{"formula": "Zn3Ni20B6 (Fm-3m, Z = 4, diffraction)", "source": "measured", "cell volume [Å³]": 1176}